Simulation summary

r2SCAN+rVV10 gives CaCd2Sb2 in P-3m1 (at 300 K) a lattice thermal conductivity of 2.2 W/(m K), an isotopically pure lattice thermal conductivity of 2.2 W/(m K), a lattice thermal conductivity in 100 nm grains of 1.5 W/(m K), a lattice thermal diffusivity of 1.5 mm²/s, an isochoric heat capacity of 1.42 MJ/(m³ K) and a heat capacity weighted anharmonic linewidth percent of frequency of 3.6. Measurements on CaCd2Sb2 (P-3m1) find a thermal conductivity of 1.06 W/(m K) (295 K, less the electrons' part, measured total less a negligible Wiedemann-Franz part).
r2SCAN gives monoclinic TiGe₂O₆ in C2/c (at 300 K) a lattice thermal conductivity (a) of 2.6 W/(m K), a lattice thermal conductivity (b) of 2.7 W/(m K) and a lattice thermal conductivity (c) of 4.8 W/(m K).
r2SCAN gives half-Heusler BiRhHf (at 600 K) a lattice thermal conductivity of 5.7 W/(m K), an isotopically pure lattice thermal conductivity of 5.8 W/(m K), a lattice thermal conductivity in 100 nm grains of 4.0 W/(m K), a lattice thermal diffusivity of 3.0 mm²/s, an isochoric heat capacity of 1.90 MJ/(m³ K) and a heat capacity weighted anharmonic linewidth percent of frequency of 1.5.
r2SCAN predicts that K4Be3O5 in C2/c (at 300 K) has a lattice thermal conductivity (a) of 0.92 W/(m K), a lattice thermal conductivity (b) of 3.2 W/(m K) and a lattice thermal conductivity (c) of 1.0 W/(m K).
r2SCAN predicts that hexagonal Ru₂Ba₅O₉Br₂ in P6₃/mmc (at 600 K) has a lattice thermal conductivity (a) of 0.89 W/(m K), a lattice thermal conductivity (b) of 0.89 W/(m K) and a lattice thermal conductivity (c) of 0.47 W/(m K).
r2SCAN+rVV10 gives rhombohedral manganese phosphorus trisulfide in R3̄ (at 300 K) a lattice thermal conductivity of 4.7 W/(m K), an isotopically pure lattice thermal conductivity of 4.7 W/(m K), a lattice thermal conductivity in 100 nm grains of 3.0 W/(m K), a lattice thermal diffusivity of 2.7 mm²/s, an isochoric heat capacity of 1.75 MJ/(m³ K) and a heat capacity weighted anharmonic linewidth percent of frequency of 2.0. Measurements on MnPS3 (C2/m) find a thermal conductivity of 6.3 W/(m K) (single crystal, in the basal plane, 300 K, time-resolved magneto-optical Kerr effect).
r2SCAN gives wurtz-stannite copper zinc silicon sulfide (at 300 K) a lattice thermal conductivity of 7.7 W/(m K), an isotopically pure lattice thermal conductivity of 7.8 W/(m K), a lattice thermal conductivity in 100 nm grains of 2.7 W/(m K), a lattice thermal diffusivity of 3.8 mm²/s, an isochoric heat capacity of 2.03 MJ/(m³ K) and a heat capacity weighted anharmonic linewidth percent of frequency of 2.3.
r2SCAN+rVV10 predicts that tetragonal BiCa₂Ba₂PO in I4mm (at 600 K) has a lattice thermal conductivity of 1.4 W/(m K), an isotopically pure lattice thermal conductivity of 1.4 W/(m K), a lattice thermal conductivity in 100 nm grains of 1.1 W/(m K), a lattice thermal diffusivity of 0.96 mm²/s, an isochoric heat capacity of 1.44 MJ/(m³ K) and a heat capacity weighted anharmonic linewidth percent of frequency of 5.9.
r2SCAN+rVV10 predicts that monoclinic Sn₂Cd₂Sb₃P in C2 (at 300 K) has a lattice thermal conductivity of 4.4 W/(m K), an isotopically pure lattice thermal conductivity of 4.4 W/(m K), a lattice thermal conductivity in 100 nm grains of 2.0 W/(m K), a lattice thermal diffusivity of 3.5 mm²/s, an isochoric heat capacity of 1.24 MJ/(m³ K) and a heat capacity weighted anharmonic linewidth percent of frequency of 1.6.
r2SCAN gives monoclinic Cu₂B₂SeS₃ in C2 (at 300 K) a lattice thermal conductivity of 9.0 W/(m K), an isotopically pure lattice thermal conductivity of 9.2 W/(m K), a lattice thermal conductivity in 100 nm grains of 3.7 W/(m K), a lattice thermal diffusivity of 4.0 mm²/s, an isochoric heat capacity of 2.26 MJ/(m³ K) and a heat capacity weighted anharmonic linewidth percent of frequency of 1.7.
r2SCAN gives hexagonal Y₃NaSiS₇ in P6₃ (at 600 K) a lattice thermal conductivity of 1.2 W/(m K), an isotopically pure lattice thermal conductivity of 1.2 W/(m K), a lattice thermal conductivity in 100 nm grains of 1.0 W/(m K), a lattice thermal diffusivity of 0.60 mm²/s, an isochoric heat capacity of 1.96 MJ/(m³ K) and a heat capacity weighted anharmonic linewidth percent of frequency of 3.9.